| formula | space group | case | theory | remark | result | measured |
|---|---|---|---|---|---|---|
| tetragonal NpS₂ | #129 | - | AM05 | - | net moment 1.17 μB/atom | - |
| Zn₂SiO₄-III | - | - | DFT (r2SCAN) | - | strongest Raman line 862 cm-1; strongest Raman line percent of area 31; strongest Raman line efficiency 33 ×10⁻⁹ per cm per sr; total Raman efficiency 110 ×10⁻⁹ per cm per sr; mean electronic permittivity 3.00 | - |
| tetragonal Co₃Pt | #139 | - | DFT (r2SCAN) | - | interband ε2 (3 eV) 16; interband ε2 (5 eV) 6.7 | - |
| L12 FePt₃ | - | - | DFT (r2SCAN) | - | net moment 0.00 μB/atom | Fe0.25Pt0.75 (alloy, Fm-3m): saturation moment per atom 0.94 μB (4.2 K, magnetization) |
| triclinic I₈Br₃Cl | #1 | - | rVV10 | - | bulk modulus 12 GPa | - |
| non-crystalline Si–B–N (24 at.% Si, 47 at.% B and 29 at.% N, mass density 2.443 g cm⁻³) | - | - | r2SCAN+rVV10 | a learned potential made the glass | harmonic heat capacity (100 K) 0.220 J/(g K); harmonic heat capacity (150 K) 0.403 J/(g K); harmonic heat capacity (200 K) 0.574 J/(g K); harmonic heat capacity (250 K) 0.723 J/(g K); harmonic heat capacity (300 K) 0.851 J/(g K); harmonic heat capacity (400 K) 1.05 J/(g K) | - |
| monoclinic CsTiTe₂ | #15 | - | sX-LDA | - | largest spin moment on one atom 1.122 μB | - |
| monoclinic RbVBr₆ | #12 | in the RbVCl₆ lattice | DFT (r2SCAN) | - | lowest optical phonon at the zone centre (negative if imaginary) 40.56 cm⁻¹ | - |
| orthorhombic Ba₃HfTi₂O₉ | #38 | - | DFT (r2SCAN) | doubtful | hole mass (harmonic mean over directions) 1.445 m_e | - |
| orthorhombic CsTl₂MgF₅ | #71 | - | DFT (r2SCAN) | - | energy above hull 6 meV/atom; cohesive energy 4.00 eV/atom; density 6.46 g/cm³; formation energy with spin-orbit coupling -2.739 eV/atom | - |
| Pd5TlAs | P4/mmm | - | DFT (r2SCAN) | - | reflectance (450 nm) 55 %; reflectance (550 nm) 65 %; reflectance (633 nm) 64 %; reflectance (650 nm) 64 % | - |
| rhombohedral La₆RhIrPt₂ | #146 | - | DFT (r2SCAN) | - | plasma frequency 2.10 eV; rms Fermi velocity 2.69 ×10⁵ m/s; resistivity times mean free path 33.1 ×10⁻¹⁶ Ω m²; lowest plasma frequency 2.05 eV; highest plasma frequency 2.17 eV; resistivity times mean free path along best axis 32.3 ×10⁻¹⁶ Ω m² | - |
| trigonal RbNaNpF₆ | #163 | - | r2SCAN+U | - | mean Bader basin volume (Rb) 27.9 Å³; mean Bader basin volume (Na) 8.3 Å³; mean Bader basin volume (Np) 17.1 Å³; mean Bader basin volume (F) 18.9 Å³ | - |
| AuGa₂/BP (001) interface | - | - | r2SCAN with HSE06 band edges | this method failed a lab check: a barrier's change between two contacts on one III–V crystal; this method failed a lab check: a barrier's change between two nitrides or other such compounds on Si or Ge | electron barrier 0.905 eV; hole barrier 1.04 eV | - |
| tetragonal Ti₄AgZn | #123 | - | DFT (r2SCAN) | - | bulk modulus 122 GPa | - |
| monoclinic Ca₂HfVO₆ | #14 | - | r2SCAN+U | - | nearest neighbours (V–O) 1.90 Å; nearest neighbours (Hf–O) 2.05 Å; nearest neighbours (Ca–O) 2.33 Å | - |
| Pnma ZrGe(001) on Fm-3m Fe3Al(111) | - | - | r2SCAN+rVV10 | - | work of separation 3.65 J/m²; shortest distance across 2.43 Å; contact potential 0.14 eV | - |
| TaCoIr | Pmm2 | - | MACE-MPA-0 (machine-learned potential) | - | volume 14.2 Å³/atom | - |
| Sr2ZnTiS5 | Cmc21 | - | DFT (r2SCAN) | - | mean Bader basin volume (Sr) 18.3 Å³; mean Bader basin volume (Zn) 12.8 Å³; mean Bader basin volume (Ti) 9.3 Å³; mean Bader basin volume (S) 27.9 Å³ | - |
| monoclinic KAuTeSe₂ | #15 | - | PBEsol+D3 | doubtful: the gap is so narrow that the bands may be inverted | mean electron mass 0.22 m_e | - |
| CaPb2SnTe4 | P2/m | +1.2% uniaxial strain along [001] | DD-r2SCANH | - | calculated band gap 0.90 eV | - |
| rhombohedral MgNi₂In₄ | #166 | - | DFT (r2SCAN) | - | states at the Fermi level 0.46 per eV per atom | - |
| monoclinic SrCoAs₂O₇ | #14 | - | r2SCAN+U | - | Neel temperature 3.4 K; mean field temperature 5.4 K; Curie Weiss temperature -1.2 K; magnon bandwidth 1.3 meV; fastest magnon speed 0.39 km/s; slowest magnon speed 0.18 km/s | - |
| NO2F | P-1 | - | r2SCAN+rVV10 | - | energy of formation -0.53 eV/atom | - |